| compound | symmetry | system | functional | remark | result | experiment |
|---|---|---|---|---|---|---|
| KMn2Fe8GaAs4 | P2/m, #10 | - | r2SCAN meta-GGA | - | density 6.40 g/cm³; cohesive energy 3.83 eV/atom; states at Fermi level 0.457 per eV per atom | - |
| Mg2SeS | I-42d, #122 | - | HSE06 hybrid DFT | - | electronic permittivity 3.98; refractive index 2.00; birefringence 0.001; reflectance below the gap 0.111; electronic polarisability 11.6 Å³ per formula unit | - |
| Ca2PN3 | Cmce, #64 | - | HSE06 hybrid DFT | - | computed least direct gap 3.94 eV; computed band gap with spin-orbit coupling 3.90 eV | - |
| V3Ta5 | P4/mmm | - | DFT (PBEsol) | - | volume 15.9 Å³/atom | - |
| Bi2Ir2O7 (100)/SiO2 (100) (I-42d) junction | - | - | r2SCAN+rVV10 | this method failed a lab check: work of separation | work of separation 0.61 J/m² | - |
| indium vanadium oxide (InVO4) | Cmcm, #63 | - | rVV10 | - | computed smallest direct gap 3.212 eV | - |
| CrNiRuAl | F-43m | - | r2SCAN meta-GGA | - | nearest neighbours (Cr–Ni) 2.54 Å; nearest neighbours (Cr–Ru) 2.54 Å; nearest neighbours (Ni–Al) 2.54 Å | - |
| RuCo5 | P-62m | - | r2SCAN+rVV10 | doubtful | orbital moment of the most magnetic element 0.099 μB | - |
| In4N3P | Pm, #6 | neutral P self-interstitial, 32 atoms per supercell | HSE12s | doubtful | computed widest gap near the Fermi level 0.557 eV | - |
| ordered Ca2Mg0.5Zn0.5Ga | R-3m, #166 | - | r2SCAN meta-GGA | - | wavelength (dip in reflectance) 610 nm; reflectance (dip in reflectance) 51 % | - |
| non-crystalline silicon calcium oxynitride (Si0.77Ca0.23O1.332N0.292) | - | - | r2SCAN+rVV10 | a learned potential made the glass | density 2.64 g/cm³ | - |
| beta-WCl6 | - | - | r2SCAN+rVV10 | - | highest phonon frequency 410 cm-1; mean phonon frequency 188 cm-1; Debye temperature of the mean phonon frequency 360 K; widest phonon gap 109 cm-1; zero point energy 34.9 meV/atom; isochoric specific heat at 298 K 0.403 J/(g K) | - |
| BaMnAsF | P4/nmm, #129 | neutral vacant Ba site, Ba-rich regime | r2SCAN meta-GGA | - | unrelaxed formation energy 6.35 eV; change of net moment 0.0 μB | - |
| inverse perovskite Ba3GeO(100) | Pnma, #62 | 15.1 Å thin film | HSE06 hybrid DFT | - | computed smallest direct gap 0.253 eV | Ba3GeO (Pnma): optical gap 0.58 eV (at an unstated temperature, by diffuse reflectance, on a polycrystal) |
| Te3Se | Cmmm, #65 | - | r2SCAN+rVV10 | - | interband ε2 (3 eV) 0.92; interband ε2 (5 eV) 0.26 | - |
| Ti2MoRu | P4/mmm | - | r2SCAN meta-GGA | - | mean Bader charge (Ti) 1.26 e; mean Bader charge (Mo) -1.01 e; mean Bader charge (Ru) -1.51 e | - |
| magnesium manganese rhodium oxide (MgMn2Rh2O8) | Imm2, #44 | temperature: 300, grain: 20 | Boltzmann equation in PET-OMat, on a structure that the potential relaxed and DFT didn't | without scattering by spins | lattice thermal conductivity along b at 300 K by the Boltzmann equation in a learned potential 10.98 W/(m K); lattice thermal conductivity along c at 300 K by the Boltzmann equation in a learned potential 12.97 W/(m K); mean lattice thermal conductivity in grains of 20 nm at 300 K by the Boltzmann equation in a learned potential 4.22 W/(m K) | - |
| RbInAs | C2/m | - | r2SCAN meta-GGA | - | lattice constant a 11.40 Å; lattice constant b 4.407 Å; lattice constant c 8.101 Å | - |
| barium silver copper antimonide (Ba2AgCuSb2) | P-6m2, #187 | - | HSE06 hybrid DFT | - | lowest optical phonon at the zone centre (negative if imaginary) 58.36 cm⁻¹ | - |
| antiperovskite Sc3InN | Pm-3m | - | LDA (VWN) | - | density of states within about 0.2 eV of the Fermi level 0.459 states/eV per atom | - |
| cesium europium chloride (Cs3Eu4Cl12) | Im-3, #204 | - | r2SCAN+rVV10 | - | plasma frequency 0.24 eV; rms Fermi velocity 0.24 ×10⁵ m/s; resistivity times mean free path 217 ×10⁻¹⁶ Ω m²; spin polarisation of current 100 % | - |
| calcium mercury gallium chloride (CaHgGa2Cl8) | R-3, #148 | - | r2SCAN+rVV10 | - | electron mass (in the ab plane) 2.1 m_e; electron mass (along c) 13 m_e | - |
| RePt2 | Cmcm | - | CHGNet 0.3.0 (machine-learned potential) | doubtful: it relaxed to a cell whose proportions differ from the given one's by over 8% | lowest optical phonon at the zone centre (negative if imaginary) 67.69 cm⁻¹ | - |
| Li2Ba2(SO4)3(100) | P213, #198 | - | r2SCAN meta-GGA | - | surface energy 0.38 J/m2 | - |